Experimental results

- MnCuP (Pnma, Z = 4, X-ray powder diffraction): conventional cell volume (measured) 167.1 Å³
- GdFe3(BO3)4 (low-temperature huntite-type modification, P3121, 60 atoms per cell): conventional cell volume (measured) 593.7 Å³
- Ba7GeB3ClO13 (Pbam, Z = 4, 296 K, diffraction): conventional cell volume (measured) 1679 Å³
- PrB3H12 (Fm-3c, Z = 8, 298 K, diffraction): conventional cell volume (measured) 1509 Å³